formula & symmetry & case & observed & method & remark & result \\
\hline
Ag4 Ba2 Ga1 Zn3 & P-4m2 & - & - & r²SCAN & - & electron occupation of the 4s subshell per gallium atom 1.6; mean energy of the filled gallium 4s states measured from the Fermi level -5.95 eV; electron occupation of the 4p subshell per gallium atom 2.9; mean energy of the filled gallium 4p states measured from the Fermi level -2.17 eV \\
C15H7BBr4F2N2 & C2/c & - & - & r²SCAN+rVV10 shifted to the HSE06 gap & - & calculated onset energy in excess of the band gap Eg 0.00 eV; direct absorption onset at α = 10 μm⁻¹ 2.31 eV; direct absorption coefficient at 589 nm 0.00 per μm; theoretical maximum power conversion efficiency of a 0.5 μm thick solar cell from direct absorption 14.2 % \\
Zr3Cu5 & P4/mmm & - & - & r²SCAN & - & d ln μ/d ln V of the magnetic moment μ 0.85; bulk modulus under hydrostatic loading 133 GPa \\
In3 La3 Pt2 Rh1 & P-62m & - & - & r²SCAN & metallic, and in good metals electrons carry most of the heat & bulk modulus divided by modulus of rigidity 3.09; P-wave velocity VP 3.67 km/s; transverse wave speed cT 1.74 km/s; average acoustic velocity 1.96 km/s; θ_Debye 203 K; glass limit of κ_lat 0.48 W/mK \\
Ge1 O6 Te2 & P21/c & - & - & HSE06 & - & calculated minimum direct band gap 5.54 eV; calculated energy gap including spin-orbit interaction 5.41 eV; D_calc 5.06 g/cm3; E_compound − E_competing phases -13 meV/atom \\
P31c Si3N4(10-10) on Fm-3m MgSe(100) & - & - & - & r²SCAN+rVV10 & - & work of separation 1.32 J m⁻²; shortest nearest-neighbor distance across the interface 2.00 angstrom; interfacial dipole energy -0.50 eV \\
MnInCrS4 & Imma & at 600 K & - & r²SCAN & - & ω at 50% κph accumulation 42 cm^-1; ω at 90% κph accumulation 139 cm^-1 \\
Ca2 Ga3 Ni1 & P63/mmc & - & - & r²SCAN & - & K0 68 GPa \\
ordered GaP0.5As0.5 & Pmc21 & - & GaP0.5As0.5 (alloy, F-43m): band gap 2.0 eV (300 K) & HSE06 & - & calculated maximum gap around the Fermi energy 1.849 eV; calculated energy separation between the highest filled and lowest empty states 1.849 eV \\
In2 La5 Ni1 & Pbam & - & - & r²SCAN & - & magnetic moment 0.0 μ_B/atom \\
Ga4 Si2 Sr3 & C2/m & - & - & r²SCAN & - & density of states at the Fermi level 0.29 per eV per atom \\
Cu1 Ga1 O6 Si2 & R3 & +2% (0001) biaxial strain & - & PBEsol & doubtful: the gap is so narrow that the bands may be inverted & direction-averaged hole mass mh (harmonic mean) 3.840 m₀ \\